Computed values

When C14H14ClNO6 (P-1, #2) is calculated with r²SCAN+rVV10 shifted to the HSE06 gap, the principal refractive index at 589 nm (46° from b) is 1.54, the n (λ = 589 nm, E at 36° to a) is 1.85 and the refractive index at 25° from [001] at a wavelength of 589 nm is 2.05.
We ran r²SCAN shifted to the HSE06 gap on beta-magnesium molybdate and found that its refractive index at 36° from [001] at a wavelength of 589 nm is 1.96, its refractive index nb at 589 nm is 1.98 and its n (λ = 589 nm, E at 53° to a) is 2.00. In the lab, MgMoO4 (C2/m) shows a refractive index of 1.82 (powder, at 589 nm, least principal value, grain immersion in white light).
We ran r²SCAN+rVV10 shifted to the HSE06 gap on Bi2AcRb3S6 (C2/m, #12) and found that its refractive index n for 589 nm light polarised normal to (001) is 2.52, its refractive index nb at 589 nm is 2.75 and its refractive index na at 589 nm is 2.75.
When PaLi2KBr8 (C2/m, #12) is calculated with r²SCAN+rVV10 shifted to the HSE06 gap, the refractive index nb at 589 nm is 1.88, the refractive index at 10° from [001] at a wavelength of 589 nm is 1.88 and the refractive index at 589 nm nearly normal to the bc plane is 1.90.
When Np3Tl2KO12 (R-3m, #166) is calculated with r²SCAN shifted to the HSE06 gap, the refractive index at 589 nm (E ⊥ c) is 2.42 and the refractive index along the c axis at 589 nm is 2.24.
When PbAsO2Cl (P2_12_12_1, #19) is calculated with r²SCAN shifted to the HSE06 gap + SOC, the refractive index na at 589 nm is 2.17, the refractive index nb at 589 nm is 2.20 and the refractive index along the c axis at 589 nm is 2.17.
When Rh3CuSr2O8 (Cm, #8) is calculated with r²SCAN shifted to the HSE06 gap, the refractive index nb at 589 nm is 1.52, the n (λ = 589 nm, E at 12° to a) is 1.97 and the refractive index at 24° from [001] at a wavelength of 589 nm is 2.31.
When PdCuK2F6 (I4/mmm, #139) is calculated with r²SCAN shifted to the HSE06 gap, the refractive index at 589 nm (E ⊥ c) is 1.85 and the refractive index along the c axis at 589 nm is 1.88.
We ran r²SCAN shifted to the HSE06 gap on Cs2I4O11 (P21/c) and found that its refractive index nb at 589 nm is 1.95, its refractive index at 22° from [001] at a wavelength of 589 nm is 1.96 and its n (λ = 589 nm, E at 54° to a) is 2.00.
When Ni2Sr3O5 (Immm, #71) is calculated with r²SCAN+U shifted to the HSE06 gap, the refractive index na at 589 nm is 2.03, the refractive index nb at 589 nm is 2.29 and the refractive index along the c axis at 589 nm is 2.28.
When RbAmCl6 (C2/m) is calculated with r²SCAN+rVV10 shifted to the HSE06 gap, the refractive index at 36° from [001] at a wavelength of 589 nm is 2.56, the n (λ = 589 nm, E at 52° to a) is 2.84 and the refractive index nb at 589 nm is 2.86.
When BiYGeO5 (Pbca, #61) is calculated with r²SCAN shifted to the HSE06 gap, the refractive index na at 589 nm is 2.06, the refractive index nb at 589 nm is 2.04 and the refractive index along the c axis at 589 nm is 2.04.